rhombohedral Ga2Ni3Mg2 (space group R-3m) by DFT-r2SCAN → bulk modulus 105 GPa
orthorhombic AgI3O8 (space group Pnc2) by DFT-r2SCAN → electron density of states mass 1.7 m_e, effective density of conduction states at 300 K 5.8e+19 per cm³, distance to the next conduction band 0.00 eV, hole mass 15 m_e, hole density of states mass 13 m_e, effective density of valence states at 300 K 1.2e+21 per cm³
tetragonal HgPdHf4 (space group P4/mmm) by WC → density of states within about 0.2 eV of the Fermi level 0.687 states/eV per atom
orthorhombic CoZnS2 (space group Pmc21) by r2SCAN+rVV10 (remark: without scattering by spins) → lattice thermal conductivity along a at 300 K by the Boltzmann equation in r2SCAN 35.38 W/(m K), lattice thermal conductivity along b at 300 K by the Boltzmann equation in r2SCAN 32.31 W/(m K), lattice thermal conductivity along c at 300 K by the Boltzmann equation in r2SCAN 31.60 W/(m K), mean lattice thermal conductivity with one isotope of each element at 300 K by the Boltzmann equation in r2SCAN 35.35 W/(m K), lattice thermal conductivity in its best direction at 300 K by the Boltzmann equation in r2SCAN 35.38 W/(m K)
Sc3Zr2Zn3 (space group Immm) by DFT-r2SCAN → nearest neighbours (Sc–Zn) 2.80 Å, nearest neighbours (Zr–Zn) 2.88 Å
cubic Ir2TiY (space group Fm-3m) by DFT-r2SCAN → states at the Fermi level per eV per atom of its element (Y 4d) 0.23, states at the Fermi level per eV per atom of its element (Ti 3d) 1.19, states at the Fermi level per eV per atom of its element (Ir 5d) 0.76
tetragonal CuBaSeF (space group P4/nmm), N replacing Se (N_Se), at the chemical potential limit most favorable to the defect by r2SCAN with HSE06 band edges → formation energy with Fermi level at valence band top (charge -1) 4.92 eV
monoclinic C10H4F3NO2S (space group P21/c), external pressure of 6 GPa by r2SCAN+D3(BJ) → lattice constant a 5.598 Å, lattice constant b 20.72 Å, lattice constant c 7.977 Å, density 2.327 g/cm³, mean distance to the nearest neighbour 1.261 Å, shortest distance from F to its first shell of neighbours 1.342 Å; vs expt.: C10H4F3NO2S (P21/c): a = 6.012 Å (single crystal, 120 K, single-crystal X-ray diffraction, on the paper's own axes)